Simulation summary

We ran r2SCAN+U+rVV10 on trigonal LiMnTiBr₆ in P312, trigonal (remark: the magnetic order is undecided) and found that its maximum local moment m_max is 4.54 μ_B, its μ0M is 0.00 T and its ferromagnetic stabilization energy relative to the lowest competing magnetic order is 0.0 meV per magnetic atom.
When CsCl-type MgPd in Pm-3m (+2% biaxial strain in the (001) plane) is calculated with LDA (remark: doubtful), the mean Fermi velocity ⟨vF⟩ is 7.333 10⁵ m/s.
When rhombohedral KLu(SeO₄)₂ in R3̄, rhombohedral is calculated with r2SCAN, the theoretical density is 4.50 g/cc, the energy above the convex hull of competing phases is -14 meV atom⁻¹ and the cohesive energy per atom is 4.41 eV/atom.
We ran HSE06 on orthorhombic Tl₃ZnBr₅ in Pnma, orthorhombic and found that its computed Eg (direct) is 4.11 eV.
We ran PBE on trigonal ScInGaN₃ in P3m1, trigonal ((0001)-plane biaxial strain: +1.5%) and found that its computed smallest direct gap is 1.734 eV.
We ran r2SCAN on EuAu2Ga2 in I4/mmm and found that its theoretical density is 10.95 g/cc, its energy above the convex hull of competing phases is 36 meV atom⁻¹, its cohesive energy per atom is 3.57 eV/atom and its total density of states (TDOS) at EF is 0.62 per eV per atom.
When rhombohedral Ga₂PAs in R3̄m, rhombohedral is calculated with vdW-DF, the E_f is 0.02 eV/atom.
When tetragonal YNi₂Ge₂ in I4/mmm, tetragonal is calculated with r2SCAN, the theoretical density is 7.34 g/cc, the energy above the convex hull of competing phases is -44 meV atom⁻¹, the cohesive energy per atom is 4.95 eV/atom and the total density of states (TDOS) at EF is 0.61 per eV per atom.
When triclinic KGe₃AsS₅ in P1, triclinic is calculated with HSE06, the computed Eg (direct) is 2.46 eV.
When a 2D sheet of orthorhombic GeS in Pnma, orthorhombic (1 ML) is calculated with rev-vdW-DF2, the cleavage energy Ecl is 0.50 J m⁻².
We ran VASP (PBEsol with hybrid band edges) on cadmium-doped GaSe with a dopant concentration of 10^17 cm⁻³, grown at 750 °C and anion share 1 and found that its common logarithm of the number of holes per cubic centimeter is 16.22, its common logarithm of the compensating charge per cubic centimetre is 16.28, its log10 concentration at the solubility limit (at./cm³) is 17.33 and its supersaturation Δμ is -0.131 eV.
We ran r2SCAN+rVV10 on tetragonal Cs₂Eu₂OTe₂ in I4/mmm, tetragonal (remark: the magnetic order is undecided) and found that its maximum local moment m_max is 6.71 μ_B, its μ0M is 0.68 T, its modulus of the electron spin polarization P(EF) is 99 % and its ferromagnetic stabilization energy relative to the lowest competing magnetic order is 0.0 meV per magnetic atom.
When monoclinic MgMn₂FeO₄ in Pc, monoclinic is calculated with r2SCAN+U, the theoretical density is 5.09 g/cc and the energy above the convex hull of competing phases is 20 meV atom⁻¹.
When orthorhombic CsRbAu₂Cd in Imm2, orthorhombic is calculated with PBE, the net magnetic moment μ is 0.00 μB per atom.
When hexagonal WPo₃O₉ in P6₃, hexagonal is calculated with r2SCAN+rVV10, the net magnetic moment μ is 0.00 μB per atom.
We ran r2SCAN+D4 on monoclinic Si₂H₆ClF in Cm, monoclinic and found that its theoretical density is 1.31 g/cc and its energy above the convex hull of competing phases is 23 meV atom⁻¹.
We ran PBEsol on the neutral O vacancy (3-fold site) in Na₂SO₄-III (vs. pure elements, 28 atoms/cell) and found that its formation enthalpy is 3.00 eV.
We ran PBEsol on Ba2SrAl3Ge3H3 in R3 (remark: doubtful) and found that its orientationally averaged electronic relative permittivity εr,∞ is 15.01 and its directionally averaged long-wavelength refractive index is 3.875.
We ran r2SCAN+rVV10 on orthorhombic ZnSO₄ in Cmcm, orthorhombic and found that its theoretical density is 4.11 g/cc and its cohesive energy per atom is 4.31 eV/atom. Measurements on ZnSO4 (Pnma) find a density of 3.8 g/cm³ and a cohesive energy of 2389 kJ/mol (enthalpy of atomisation at 298.15 K).
We ran r2SCAN on triclinic Li₃Ni₄MnO₈ in P1̄, triclinic and found that its theoretical density is 5.28 g/cc, its energy above the convex hull of competing phases is 11 meV atom⁻¹ and its cohesive energy per atom is 4.74 eV/atom.
We ran r2SCAN on tetragonal Ra₄SnSe₂ in I4₁/amd, tetragonal and found that its net magnetic moment μ is 0.00 μB per atom.
When monoclinic Mg₂ScCr₃O₈ in C2, monoclinic is calculated with r2SCAN+U, the computed E_gap is 3.34 eV.
When monoclinic NbWAs₂P₂ in Cm, monoclinic (uniaxial ε_[001] = +3%, ε⊥ = 0) is calculated with r2SCAN, the density of states N(E) averaged over approximately EF ± 0.2 eV is 0.457 states/eV per atom, the strain energy is 12.13 meV atom⁻¹ and the axial stress under uniaxial loading (tensile positive) is 7.685 GPa.
We ran EAM (force field) on fcc Pd and found that its atomic volume is 14.7 Å3/atom. In the lab, it shows a volume of 14.71 Å³/atom (diffraction).